Calculations on AlIrTiCa [F$\bar{4}$3m] with B1WC yield a lowest zone-centre optic mode frequency (negative when imaginary) of 157.1 1/cm. Calculations on GaCd$_{2}$LiTe$_{4}$ [I$\bar{4}$2m] with PET-OMAD-S (machine-learned potential) yield a lowest zone-centre optic mode frequency (negative when imaginary) of 40.76 1/cm. Calculations on LiScO$_{2}$ [P6$_{3}$/mmc] with DFT-PBEsol (remark: doubtful: two programs disagree under PBEsol) yield a lowest zone-centre optic mode frequency (negative when imaginary) of -134.2 1/cm. With PET-OMat-S+D3(BJ) (machine-learned potential), we obtain for Hg4CdSeTe4 [R3m] (+1.2% shear strain between [11-20] and [0001]) a lowest zone-centre optic mode frequency (negative when imaginary) of 14.90 1/cm. Calculations on Sn$_{3}$InC$_{3}$N [Pm] with DFT-HSE06 yield a lowest zone-centre optic mode frequency (negative when imaginary) of 98.81 1/cm. With DFT-PBEsol, we obtain for AlHg$_{2}$AgS$_{4}$ [I$\bar{4}$2m] a lowest zone-centre optic mode frequency (negative when imaginary) of 28.24 1/cm. In the lab, In2ZnTe4 (I-4) shows a thermal conductivity of 2.1 W/(m K) (300 K). Calculations on defect chalcopyrite In$_{2}$ZnTe$_{4}$ with DFT-PBEsol yield a lowest zone-centre optic mode frequency (negative when imaginary) of 49.34 1/cm, an average κ$_{L}$ at 300 K of 2.530 W/(m K), a phonon thermal conductivity perpendicular to the c-axis at 300 K of 2.487 W/(m K), a lattice contribution to the c-axis thermal conductivity at 300 K of 2.617 W/(m K) and a lattice thermal conductivity (κ$_{xx}$ + κ$_{yy}$ + κ$_{zz}$)/3 at 300 K with one isotope per element of 2.560 W/(m K). With PET-MAD-S 1.6 (machine-learned potential), we obtain for AuTi$_{5}$ [Cmmm] a lowest zone-centre optic mode frequency (negative when imaginary) of 85.78 1/cm.